First-principles data

When tetragonal Co5Ga2Mn (space group No. 139) is calculated with MS-PBEl, the magnetic moment is 1.28 μB per atom.

When YFe2Ga3 (space group Cmcm) is calculated with r2SCAN meta-GGA, the magnetic moment is 0.00 μB per atom.

We ran r2SCAN meta-GGA on tetragonal CuInPt2 (space group No. 139) and found that its magnetic moment is 0.00 μB per atom.

When rhombohedral Ru4ScZr3 (space group No. 166) is calculated with r2SCAN meta-GGA, the magnetic moment is 0.00 μB per atom.

We ran r2SCAN meta-GGA on Ni5GeB (space group P4/mmm) and found that its magnetic moment is 0.07 μB per atom.

When rhombohedral Ba3NaO6Ru (space group No. 167) is calculated with r2SCAN meta-GGA, the magnetic moment is 0.00 μB per atom.

When monoclinic Fr2PuTe3 (space group No. 12) is calculated with r²SCAN+rVV10, the magnetic moment is 0.00 μB per atom.

When tetragonal Fe2Si2U (space group No. 139) is calculated with GGA-PBEsol, the magnetic moment is 0.06 μB per atom.

As measured, GdO4Ta (C2/c) has a saturation moment per atom of 1.147 μB (powder, saturating magnetisation at 2 K and 9 T). We ran r2SCAN meta-GGA on M-GdO4Ta and found that its magnetic moment is 0.00 μB per atom.

When PNi2GaO6 (space group R3) is calculated with r2SCAN meta-GGA, the magnetic moment is 0.00 μB per atom.

When Ni5Yb (P6/mmm) is measured, the saturation moment per atom is 0.6 μB (CaCu5 type, along c, saturation moment per rare earth ion, Ni non-magnetic). When CaCu5-type Ni5Yb is calculated with r2SCAN meta-GGA, the magnetic moment is 0.46 μB per atom.

When orthorhombic Hf3Ir6Mg2Mn (space group No. 71) is calculated with r2SCAN meta-GGA, the magnetic moment is 0.41 μB per atom.

When monoclinic CoMnNi2Pd2 (space group No. 10) (+0.75% uniaxial deformation along [010]) is calculated with r2SCAN meta-GGA, the magnetic moment is 1.30 μB per atom.

We ran r²SCAN+U on monoclinic CuIrO5Sr (space group No. 15) and found that its magnetic moment is 0.00 μB per atom.

We ran r²SCAN+rVV10 on Ti2ZrMoSe8 (space group P2/m) and found that its magnetic moment is 0.17 μB per atom.

When cubic AlNi2Ti (space group No. 225) is calculated with HSE06+D3, the magnetic moment is 0.15 μB per atom.

When ScZr2Ga (space group P4/mmm) is calculated with r2SCAN meta-GGA, the magnetic moment is 0.00 μB per atom.

When cubic Ga2Mo3O12 (space group No. 230) is calculated with r²SCAN+U, the magnetic moment is 0.00 μB per atom.

When Ni34Zn12N11 (space group Amm2) is calculated with r2SCAN meta-GGA, the magnetic moment is 0.00 μB per atom.

When rhombohedral CoGaNi2O6 (space group No. 146) (biaxial ε∥ = +3%, (0001) plane) is calculated with r2SCAN meta-GGA, the magnetic moment is 0.20 μB per atom.

We ran r²SCAN+rVV10 on tetragonal NdOsSi (space group No. 129) (remark: 4f moments left out) and found that its magnetic moment is 0.00 μB per atom.

We ran vdW-DF-C09 on RbIrAsO6 (space group P312) and found that its magnetic moment is 0.13 μB per atom.

We ran PBEsol+SOC on tetragonal FeIr3 (space group No. 123) (+2.25% biaxial strain parallel to (001), zero out-of-plane strain) and found that its magnetic moment is 0.00 μB per atom.

We ran r²SCAN+U on CaNi2F6 (space group P-31m) and found that its magnetic moment is 0.44 μB per atom.

When brownmillerite Ca2Fe2O5 is calculated with r²SCAN+D3 (remark: in its own antiferromagnetic order), the magnetic moment is 0.00 μB per atom.

We ran GGA-PBEsol on NiPd2Fe (space group P4/mmm) and found that its magnetic moment is 1.13 μB per atom.

We ran r2SCAN meta-GGA on tetragonal ordered Ge0.25Si0.75C (space group No. 115) and found that its magnetic moment is 0.00 μB per atom.

When orthorhombic AlFeTi (space group No. 63) is calculated with GGA-PBEsol, the magnetic moment is 0.29 μB per atom.

When Ir3S8 (space group R-3) is calculated with r²SCAN+rVV10, the magnetic moment is 0.00 μB per atom.

We ran r²SCAN+U on trigonal Mg4NiO5 (space group No. 164) and found that its magnetic moment is 0.00 μB per atom.

When ScZr5In2 (space group Pbam) is calculated with r2SCAN meta-GGA, the magnetic moment is 0.00 μB per atom.

We ran r2SCAN meta-GGA on orthorhombic CoFe14Si (space group No. 65) and found that its magnetic moment is 2.38 μB per atom.